At the r²SCAN level, B2AsBi (P-4m2) shows an entropy at 298.15 K of 83.88 J/(mol K).
As measured, HgS (P3221) has a standard entropy of 82.4 J/(mol K) (298.15 K, evaluated compilation). At the r²SCAN level, cinnabar (HgS) (P3_221, #154) shows an entropy at 298.15 K of 86.44 J/(mol K).
According to GGA-PBEsol, Ag3In (P-6m2, #187) has an entropy at 298.15 K of 182.48 J/(mol K).
Experiment gives CaO (cubic, Fm-3m) a standard entropy of 9.5 cal/(mol K). At the r²SCAN level, CaO (P6_3/mmc, #194) shows an entropy at 298.15 K of 40.00 J/(mol K).
According to r²SCAN, Ba3STe2 (P-3m1) has an entropy at 298.15 K of 281.40 J/(mol K).
At the GGA-PBEsol level, Sr3STe2 (P-3m1, #164) shows an entropy at 298.15 K of 253.26 J/(mol K), a mean electronic dielectric constant ε_∞ of 5.922, a direction-averaged n(0) of 2.433 and an extraordinary minus ordinary refractive index of -0.019.
In experiments on TaB2 (P6/mmm), the standard entropy is 44.4 J/(mol K) (298 K). According to PET-OMAD-S (machine-learned potential), TaB2 (R-3m) has an entropy at 298.15 K of 48.45 J/(mol K).
According to GGA-PBEsol, NbW3 (P4/mmm) has an entropy at 298.15 K of 126.68 J/(mol K).
At the r²SCAN level, CuNbAl2 (P4/mmm) shows an entropy at 298.15 K of 103.20 J/(mol K).
According to GGA-PBEsol, Mg2SeTe (P3m1, #156) has an entropy at 298.15 K of 145.80 J/(mol K).
At the PET-OMAD-S (machine-learned potential) level, Sc2GaN3 (P-3m1, #164) shows an entropy at 298.15 K of 104.16 J/(mol K).
In the lab, GaAs (F-43m) shows a standard entropy of 15.34 cal/(mol K) (single crystal, 298 K). According to PET-OMAD-S (machine-learned potential), GaAs (P6_3/mmc, #194) has an entropy at 298.15 K of 86.36 J/(mol K).